Simulation summary

Q: What does DFT (r2SCAN) give for SrVO2 (space group R-3m) (remark: not the ground state)?
A: The computed band gap is 0.31 eV.

Q: What does hybrid DFT (HSE06) give for the tantalum oxide Ta2O5 (space group C2/m) ((100) plane strained biaxially by -1%)?
A: The computed band gap is 4.20 eV.
In experiments on unstrained Ta2O5 (phase not stated), the band gap is 4.0 eV.

Task: estimate the DFT (r2SCAN) result for Ba8Al3 intermetallic (space group P-1).
Answer: computed band gap 0.00 eV

Q: What does MS-PBEl give for NiAg2CuSn2 intermetallic (space group Immm)?
A: The computed band gap is 0.00 eV.

Task: estimate the HSE03 result for the calcium copper indium silicide Ca3CuIn3Si2 (space group P-62m).
Answer: computed band gap 0.00 eV

Task: estimate the hybrid DFT (HSE06) result for Pb3CdS4 (space group C2/m).
Answer: computed band gap 1.41 eV

Q: What does DFT (r2SCAN) give for COTi2 (space group I4_1/amd)?
A: The computed band gap is 0.00 eV.

Q: What does hybrid DFT (HSE06) give for LiI (space group P63mc)?
A: The computed band gap is 5.48 eV.
As measured, LiI (P63mc) has an optical gap of 6.12 eV (film, exciton spectrum).

Task: estimate the evGW0 result for ZnAl4As4Se (space group R3m).
Answer: computed band gap 2.52 eV

Q: What does hybrid DFT (HSE06) give for KMgNaP2Zn (space group Pmm2)?
A: The computed band gap is 1.67 eV.

Q: What does hybrid DFT (HSE06) give for ordered Hf0.75Ti0.25O2 (space group I-42m)?
A: The computed band gap is 5.16 eV.

Task: estimate the DFT (r2SCAN) result for K3NaAm2O6 (space group C2/c).
Answer: computed band gap 0.44 eV

Q: What does hybrid DFT (HSE06) give for the sodium promethium selenide NaPmSe2 (space group R-3m) (remark: 4f levels left out)?
A: The computed band gap is 2.53 eV.

Task: estimate the rev-vdW-DF2 result for the hafnium zirconium niobium sulfide Hf2Zr2NbS10 (space group P3m1).
Answer: computed band gap 0.00 eV

Task: estimate the hybrid DFT (HSE06) result for Ga2AsP (space group P-4m2).
Answer: computed band gap 1.93 eV
In the lab, Ga2AsP (alloy, F-43m) shows a band gap of 2.0 eV (300 K).

Q: What does hybrid DFT (HSE06) give for TlCr3O8 (space group P-3)?
A: The computed band gap is 3.04 eV.

Q: What does RS-DDH give for Ba2C6MgN6O6 (space group R-3)?
A: The computed band gap is 6.94 eV.

Q: What does hybrid DFT (HSE06) give for the sodium yttrium selenide NaY3Se4 (space group Pm-3m)?
A: The computed band gap is 0.00 eV.

Q: What does vdW-DF2 give for rock-salt SnS (space group Fm-3m) (remark: doubtful: the gap is so narrow that the bands may be crossed or inverted)?
A: The computed band gap is 0.11 eV.
Experimentally, SnS (orthorhombic (GeS-type, Pnma)) has a band gap of 1.16 eV (single crystal, 20 K, x-polarised optical absorption).

Task: estimate the DD-r2SCANH with spin-orbit coupling result for AsPRu (space group P2/m).
Answer: computed band gap 0.55 eV
As measured, AsPRu (phase not stated) has an optical gap of 0.8 eV (298 K, approximate, sintered powder, diffuse reflectance).

Q: What does hybrid DFT (HSE06) give for the rubidium lithium indium bromide RbLiInBr3 (space group P2_1/m)?
A: The computed band gap is 3.74 eV.

Q: What does hybrid DFT (HSE06) give for Rb2AgCl7 (space group I4/mmm)?
A: The computed band gap is 1.64 eV.

Q: What does DFT (r2SCAN) give for Lu2TaBiO8 (space group C2)?
A: The computed band gap is 1.88 eV.

Q: What does hybrid DFT (HSE06) give for Br4Cl2PaRb2 (space group C2/m)?
A: The computed band gap is 3.32 eV.

Q: What does hybrid DFT (HSE06) give for the francium ytterbium fluoride Fr3YbF6 (space group R-3m)?
A: The computed band gap is 6.61 eV.

Task: estimate the DFT (PBEsol) result for the chalcopyrite AgInSe2(110) surface (space group I-42d) (10.7-Å-thick slab).
Answer: computed band gap 0.94 eV
In the lab, bulk AgInSe2 (chalcopyrite, I-42d) shows a band gap of 1.24 eV (300 K).

Q: What does HISS give for the O5S2Ti2Y2(101) surface (space group I4/mmm) (11.1-Å-thick slab)?
A: The computed band gap is 2.61 eV.
Experimentally, bulk O5S2Ti2Y2 (I4/mmm) has a band gap of 1.9 eV.

Task: estimate the hybrid DFT (HSE06) result for PbCdSSe (space group P63mc) (on the lattice of HgCdSSe).
Answer: computed band gap 1.26 eV

Q: What does DFT (r2SCAN) give for CN4Ta5 (space group P-6m2)?
A: The computed band gap is 0.00 eV.

Task: estimate the hybrid DFT (HSE06) result for BrCdO4Re (space group C2/m).
Answer: computed band gap 3.65 eV

Task: estimate the hybrid DFT (HSE06) result for CdGeLi2S4 (space group Pmn2_1).
Answer: computed band gap 3.47 eV
Measurements on it find an optical gap of 3.1 eV (diffuse-reflectance spectroscopy).

Q: What does DFT (r2SCAN) give for 6H-BaO3Ru (space group P6_3/mmc)?
A: The computed band gap is 0.00 eV.